First-principles data

[HSE06+D3] stibnite S3Sb2: lattice constant a = 11.55 Å, lattice constant b = 3.811 Å, lattice constant c = 11.20 Å, density = 4.580 g/cm³, mean distance to the nearest neighbour = 2.485 Å, shortest distance from Sb to its first shell of neighbours = 2.447 Å; vs measured: a = 11.33, b = 3.83, c = 11.25 Å (diffraction, on the paper's own axes), density 4.63 g/cm³ (stibnite, specific gravity of mineral)